DFT results

* HfNbAl₆ [#123]: DFT (r2SCAN) bulk modulus 125 GPa
* Ca₄PSbO [#107]: SevenNet-0 (machine-learned potential) bulk modulus 49 GPa
* Cs₂AgVS₄ [#70]: DFT (r2SCAN) bulk modulus 17 GPa
* NaAlAsH [#186]: MACE-MPA-0 (machine-learned potential) bulk modulus 37 GPa
* Bi₂FeInO₆ [#146]: r2SCAN+U bulk modulus 100 GPa
* Al2Ti2SnSi2O13 [P312]: DFT (r2SCAN) bulk modulus 188 GPa
* MgAg₂In [#123]: DFT (r2SCAN) bulk modulus 71 GPa
* Be3SeS2 [C2/m]: HSE06+D3 bulk modulus 35 GPa
* CdTe [Pnma]: r2SCAN+rVV10 bulk modulus 18 GPa; vs measured: CdTe (zincblende, F-43m): bulk modulus = 42.4 GPa
* La₂Pd₂Ge [#15]: DFT (r2SCAN) bulk modulus 88 GPa
* LiPt [#187]: DFT (r2SCAN) bulk modulus 126 GPa
* Al₂GaBAs₄ [#25]: PBEsol+D4 bulk modulus 84 GPa
* CoMnCrO4 [Imma]: r2SCAN+U bulk modulus 190 GPa
* Zr₂TiRh₂In₃ [#38]: DFT (r2SCAN) bulk modulus 128 GPa
* LiPbBi [#129]: DFT-PBEsol bulk modulus 39 GPa
* Ti₆PdAl [#12]: DFT (r2SCAN) bulk modulus 115 GPa
* Y₂Sc₄In₂PN [#139]: DFT-PBEsol bulk modulus 87 GPa
* La8Sn3Sb3 [C2]: r2SCAN+rVV10 bulk modulus 53 GPa
* TcFeCo2 [Cmcm]: DFT-PBEsol bulk modulus 294 GPa
* C6H10CuN8O6 [P-1]: r2SCAN+rVV10 bulk modulus 28 GPa
* LaAg₂ [#191]: DFT (r2SCAN) bulk modulus 59 GPa
* BaCaS2O8 [R-3]: DFT-PBEsol bulk modulus 51 GPa
* LiLa₂VO₆ [#2]: DFT (r2SCAN) bulk modulus 103 GPa
* tetragonal SrWO₄: DFT (r2SCAN) bulk modulus 74 GPa; vs measured: bulk modulus = 63 GPa (scheelite, powder, ADXRD in diamond-anvil cell)
* CoSnSi [#216]: DFT (LDA) bulk modulus 136 GPa
* Cs(H₃PO₄)(H₂PO₄) [#14]: DFT (r2SCAN) bulk modulus 18 GPa
* BaAl₂ [#129]: DFT (r2SCAN) bulk modulus 26 GPa
* Sr2Sn(OH)8 [P21/c]: DFT (r2SCAN) bulk modulus 59 GPa
* Cu2Ga3AsSe2S2 [I-4m2]: DFT (r2SCAN) bulk modulus 76 GPa
* Hf₂VAl₃ [#166]: DFT (r2SCAN) bulk modulus 128 GPa
* AuRhO2 [R-3m]: DFT-PBEsol bulk modulus 194 GPa
* CsMo(SO4)2 [P-3]: r2SCAN+U bulk modulus 27 GPa